Calculated properties

According to HSEsol, delafossite CuGaO$_2$ (at 20 GPa) has a computed min. direct gap of 3.814 eV. Experiment gives CuGaO2 (Pna21) an optical gap of 1.47 eV (at an unstated temperature, by diffuse reflectance, on a powder).
At the HSE level, 4H-SnS$_2$ shows a computed band gap of 2.1 eV. Experiment gives it a band gap of 2.22 eV (4-layer polytype, optical absorption).
At the r²SCAN level, Ca$_3$ReC$_3$ (space group P6$_3$/m) shows a site magnetic moment (max.) of 0.20 μ_B, a volume magnetization μ$_{0M}$ of 0.09 T, a magnitude of the spin polarization at the Fermi level of 82 % and an energy of the lowest non-ferromagnetic order relative to the ferromagnetic state of 12 meV per magnetic atom.
According to r2SCAN, of the electrons alone, Cs3BiBr6 (space group P21/c) has a birefringence Δn of 0.026 and an index of refraction of 1.755.
At the GGA-PBEsol level, Na$_2$Te (space group Fm$\bar{3}$m) shows a hole effective mass (harmonic mean over directions) of 0.617 m0.
According to r2SCAN+rVV10, BaHSI (space group P6$_3$mc) has a static ε$_r$ of 6.
At the r2SCAN+rVV10 with independent particles and HSE06's gap, where absorption reaches 1 per μm level, GeTe (space group Cmc2$_1$) (remark: by direct transitions alone, 0.17 eV above the indirect gap) shows an absorption onset (α = 1 μm⁻¹) of 0.86 eV.
According to GGA-PBEsol, half-Heusler TiCoSb (+1.2% biaxial strain in the (001) plane) has an E$_{strained}$ − E$_{unstrained}$ of 4.314 meV atom⁻¹ and an average in-plane normal stress (+ tensile, − compressive) of 3.656 GPa.
At the GGA-PBEsol level, TaSiC$_2$ (space group P$\bar{4}$m2) shows a density of 7.975 g/cm³, an avg. NN distance r$_{NN}$ of 1.963 Å, an a of 3.222 Å, a unit-cell edge length c of 9.348 Å and a mean distance between the tantalum site and the 4 closest atoms of 2.064 Å.
At the HSE level, LuHfHO$_3$ (space group P2$_1$) shows a computed minimum direct band gap of 5.23 eV.
At the GGA-PBEsol level, NaTaO3 (space group R3c) shows a formation energy per atom of -2.7 eV/atom. Experimentally, NaTaO3 (orthorhombic perovskite, Pnma) has a formation enthalpy of -1378 kJ/mol (powder, 298 K, oxide melt solution calorimetry with thermochemical cycle).
According to r²SCAN, BaTa$_2$O$_6$ (space group Pbam) has a density of 7.92 g/cm³ and a cohesive energy per atom of 7.17 eV/atom. When BaTa2O6 (hexagonal, P6/mmm) is measured, the density is 7.65 g/cm³ (experimental density).
At the SevenNet-l3i5 (machine-learned potential) level, ordered Ge$_{0.25}$Si$_{0.75}$ (space group Fmm2) (-0.5% uniaxial strain along [001]) shows a minimum optical phonon frequency ω$_{min}$ at the Γ point (imaginary modes negative) of 152.3 cm⁻¹.
According to VASP (PBEsol with hybrid band edges), a crystal of WSe$_2$ with niobium doping of 10^19.85 per cm³, thermally annealed at 425 °C following 900 °C growth at anion share 0.3 under hydrogen at 10^−3.5 bar has a log₁₀ of the hole density in cm⁻³ of 19.07, a log₁₀ of the solute saturation concentration in cm⁻³ of 20.69 and a supersaturation in energy terms of -0.515 eV.
At the revPBE level, Ba$_2$N (space group R$\bar{3}$m) (+2.4% biaxial strain in the (0001) plane) shows a computed band gap of 0.0 eV. Experiment gives unstrained Ba2N (R-3m) a band gap of 0 eV (metallic, no gap).
At the revPBE+D3(BJ) level, antifluorite Rb$_2$S (at 6 GPa) shows a computed min. direct gap of 3.452 eV.
At the r²SCAN level, B-Nb2O5 (space group C2/c) shows a mean atomic volume of 12 Å^3/atom. In the lab, it shows a volume of 11.91 Å³/atom (diffraction).
According to HSE, CsTlF$_3$ (space group Fm$\bar{3}$m) has a computed band gap of 3.3 eV.
At the r²SCAN level, Cu$_2$ZnSiSe$_4$ (space group Pmn2$_1$) shows a mean atomic volume of 21 Å^3/atom.
At the r2SCAN+U level, Rb$_3$Co$_3$F$_{14}$ (space group P$\bar{1}$) shows a mean atomic volume of 15 Å^3/atom.
According to GGA-PBEsol, Sc$_2$H$_3$ (space group Pn$\bar{3}$m) has a ρ$_{ph}$(300 K) along the most conductive axis of 37.37 micro-ohm cm, a ratio of the resistivity along the least conductive direction to that along the most conductive of 1.00, a phonon contribution to the electrical resistivity at 77 K (Ziman formula) of 4.66 micro-ohm cm, a phonon-limited TCR at room temperature of 0.41 % per K, a τ$_{Drude}$(300 K) of 12.3 fs and a DFT-PBEsol intraband plasma frequency of 3.26 eV.
At the r²SCAN level, the (112) surface of AcAgSi (space group I41md) shows a surface energy γ of 0.9 J m⁻².
According to MACE-MPA-0 (machine-learned potential), an atomically thin sheet of HfSe$_2$ (+2.4% uniaxial strain in its plane, at right angles to a shortest lattice vector, other dimensions held) has a minimum optical phonon frequency ω$_{min}$ at the Γ point (imaginary modes negative) of 103.3 cm⁻¹.
At the r²SCAN level, BiScS$_3$ (space group Pnma) (temperature: 300) shows a lattice thermal conductivity along the most conductive direction at room temperature (BTE, r2SCAN) of 1.25 W/(m·K), a κ$_L$ (avg., isotopically pure, 300 K, r2SCAN-BTE) of 1.22 W/(m·K), a mean relative phonon linewidth at room temperature (r2SCAN) of 5.5 %, a r2SCAN coherence fraction κ$_C$/(κ$_P$ + κ$_C$) at room temperature of 31 %, a Γ$_{4ph}$/Γ$_{total}$ of heat-carrying phonons at room temperature (r2SCAN, BTE) of 18 % and a cutoff MFP giving half of the total lattice thermal conductivity at room temperature by the BTE with the r2SCAN meta-GGA of 2.3 nm.
At the GGA-PBEsol level, LaBiAl$_2$O$_6$ (space group P$\bar{3}$m1) shows a C13 of 145.3 GPa, a C33 of 251.9 GPa, a C44 of 106.3 GPa and a Poisson's ratio (Hill) of 0.399.
According to r²SCAN, La$_2$HgCd$_2$As$_4$ (space group P3m1) has a formation energy per atom of -0.9 eV/atom.
At the r2SCAN+rVV10 level, Ba$_2$LaAs$_2$ (space group R$\bar{3}$m) shows a mean atomic volume of 42 Å^3/atom.
According to r2SCAN+rVV10, TlCrBr$_3$ (space group C2/c) has a mean atomic volume of 29 Å^3/atom.
At the MACE-MPA-0+D3(BJ) (machine-learned potential) level, an atomically thin sheet of α-TeI (2 layers) shows a cleavage energy of 0.3 J m⁻².
According to PET-OMAD-S (machine-learned potential), cadmium thiogallate (CdGa$_2$S$_4$) (at 6 GPa) has an incompressibility of 66 GPa.
At the DFT-LDA level, an atomically thin sheet of WReS$_3$Te (space group P2$_1$/m) (3 layers) (remark: doubtful) shows a work function of 4.9 eV.
According to HSE, BiFeO3 (space group P4mm) has a computed band gap of 2.8 eV.